Computed values

Crystal & Symmetry & Case & Functional & Volume per atom [Å³/atom] & experimental value \\
\hline
ZnPb4SSe4 & I4/m & - & PET-MAD-S 1.6 (machine-learned potential) & 27 & - \\
SnHfO$_4$ & Cmmm, no. 65 & -4.5% isotropic strain within the (001) plane & PET-OMAD-S (machine-learned potential) & 12 & - \\
Au$_2$CaSrBa & C2/m, no. 12 & - & DFT (r2SCAN) & 36 & - \\
eta-Hf$_3$N$_2$ & - & - & DFT (r2SCAN) & 14 & - \\
C$_{15}$H$_{16}$Cl$_4$S$_2$Sn & C2/c, no. 15 & - & r²SCAN+rVV10 & 12 & - \\
NiAs-type NbS & P63/mmc & -1.5% biaxial strain in the (10-10) plane & DFT (LDA) & 15 & unstrained NbS (P63/mmc): volume = 15.42 Å³/atom (diffraction) \\
HfNbRuZn & I4/mmm & - & HISS & 16 & - \\
Pt2ZnIn2 & P-3m1 & - & DFT (r2SCAN) & 19 & - \\
Zn$_4$SrS$_5$ & C2/m, no. 12 & - & DFT (r2SCAN) & 19 & - \\
SrP3 & C2/m & at 1 GPa & WC & 21 & - \\
rock-salt YN & Fm$\bar{3}$m, no. 225 & under uniaxial strain of +1.5% in the [001] direction & TM & 15 & unstrained YN (Fm-3m): volume = 14.65 Å³/atom (diffraction) \\
Hf2TiNi & P4mm & - & mBEEF & 17 & - \\
ZnAuTa$_2$ & P4/mmm, no. 123 & - & rSCAN & 17 & - \\
Ir$_7$Ti & Fm$\bar{3}$m, no. 225 & +1% isotropic strain within the (001) plane & r²SCAN+SOC & 14 & - \\
Ru$_4$La$_4$SiGe$_3$ & I4mm, no. 107 & - & DFT (r2SCAN) & 22 & - \\
La2MnZn3Ge4 & P-4m2 & - & DFT (r2SCAN) & 20 & - \\
NbF$_5$ & P4/n, no. 85 & at 6 GPa & r²SCAN+D3(BJ) & 11 & NbF5 (C2/m) at ambient pressure: volume = 14.72 Å³/atom (diffraction) \\
AgNaS & P6$_3$/mmc, no. 194 & - & DFT (PBEsol) & 20 & - \\
CeAl2 & Fd-3m & - & vdW-DF2 & 22 & volume = 21.74 Å³/atom (diffraction) \\
YNiCuZn & R3m & - & SevenNet-l3i5 (machine-learned potential) & 17 & - \\
Ni2SiGe & Fm-3m & at 4 GPa & DFT (LDA) & 11 & - \\
CuMn$_2$As$_2$O$_8$ & P$\bar{1}$, no. 2 & - & r²SCAN+U & 13 & - \\
C17H15FO3S & P-1 & - & r²SCAN+rVV10 & 10 & - \\
TiAlB4 & P6/mmm & -1.5% biaxial strain in the (11-20) plane & DFT (PBEsol) & 8 & - \\